According to r2SCAN with HSE06 band edges, F on O's site in SrY2Si3O10 [P-1] (site 2i at 0.03 0.71 0.04) has a zero-phonon energy for hole capture at a centre of charge -1 of 5.17 eV, a relaxation energy E<sub>rel</sub> (hole capture, initial charge -1) of 2.24 eV, a mean phonon energy ħω for hole capture at q = -1 of 58 meV, a lower limit on the Huang–Rhys factor for hole capture by a center of charge -1 of 38.5, a classical nonradiative hole-trapping barrier (defect charge -1 before capture) of 0.96 eV and an emission peak energy for radiative hole capture in charge state -1 of 2.93 eV.
At the PET-OMat-S (machine-learned potential) level, a cadmium dopant on a silver site (Cd<sub>Ag</sub>) in Au<sub>3</sub>Ag<sub>2</sub>In<sub>3</sub> [P6<sub>3</sub>/mcm] (1 in 8) shows an energy of substitution of -0.1 eV.
According to SOGGA, Ti3As [Pm-3n] has a formation energy per atom of -0.6 eV atom⁻¹.
At the r2SCAN level, SrZnOSe [P212121] shows a volume of 20 Å³/atom.
According to the study of adsorption in HSE06+D4 (starting from r2SCAN+rVV10's structures), a (102)-oriented surface of CuCd<sub>2</sub>GaTe<sub>4</sub> [I-42m] has an adsorption energy of oxygen from HSE06 with the D4 dispersion correction of 1.58 eV, an adsorption energy of sulfur from HSE06 with the D4 dispersion correction of 0.40 eV and a HSE06-D4 adsorption energy of O relative to that of S of 1.18 eV.
According to r2SCAN+rVV10, MnSn<sub>2</sub>SbS<sub>5</sub> [Cmc2<sub>1</sub>] has an unsigned quadrupole coupling constant (QCC) of Sb of 59.0 MHz and a position of the highest-frequency peak in the antimony NQR spectrum of 17.1 MHz.
According to r2SCAN, HfMoAg [P4/nmm] has a formation energy per atom of -0.1 eV atom⁻¹.
At the PBEsol level, AgGa<sub>2</sub>SbTe<sub>2</sub> [I-4m2] shows a formation energy per atom of -0.2 eV atom⁻¹.
In experiments on HfIrSi (Pnma), the Debye temperature is 325 K (polycrystal, calorimetric, T³ term of the normal-state heat capacity below 5 K). At the PBEsol level, HfIrSi [Pnma] shows a Debye temperature Θ<sub>D</sub> from the average sound velocity of 389.3 K.
According to r2SCAN, CaNb<sub>3</sub>O<sub>6</sub> [Immm] has a zero-point volume expansion of 0.65 % of volume, an equilibrium volume at room temperature of 12.31 Å³/atom, a density ρ at room temperature of 5.60 g/cm³, a static bulk modulus of 178 GPa, a bulk modulus at 0 K of 173 GPa and a bulk modulus at room temperature of 171 GPa.
According to r2SCAN with hybrid band edges, the Sr<sub>0.8</sub>Al<sub>0.2</sub>O<sub>1.1</sub>/4H-SiC interface (remark: a learned potential made the glass; this method failed a lab check: barrier for electrons) has an E<sub>c</sub>(insulator) - E<sub>c</sub>(semiconductor) of -0.118 eV.
According to r2SCAN+rVV10, Ti<sub>2</sub>SiC MAX phase has a calculated density of 4.41 g/cm³, a decomposition energy ΔE<sub>d</sub> (compound minus competing phases) of 34 meV per atom, a cohesive energy of 6.47 eV atom⁻¹ and a DOS at E<sub>F</sub> of 0.38 per eV per atom.
According to r2SCAN, CoCrS<sub>3</sub> [P2<sub>1</sub>/m] has a Weiss temperature of 190 K.
At the r2SCAN level, LaPt<sub>2</sub>O<sub>4</sub> [I4<sub>1</sub>/a] shows a bare Drude plasma energy of 2.79 eV, a lowest bare plasma energy over all polarisations of 0.60 eV, a lowest-energy plasmon of 1.83 eV, a width of the transparency window above the plasmon of 0.00 eV, a solar absorptivity of the opaque material of 63 % and a visible light transmittance of a 10 nm film of 91 %.
According to r2SCAN+rVV10, Y<sub>2</sub>CBr<sub>2</sub> [R-3m] (remark: without LO-TO splitting) has a highest phonon wavenumber at q = 0 (without LO–TO splitting) of 514 1/cm.
At the LDA level, B<sub>3</sub>AlP<sub>3</sub>As [Amm2] (at 1.5 GPa) shows a density of states within about 0.2 eV of the Fermi energy of 0.054 states/eV per atom.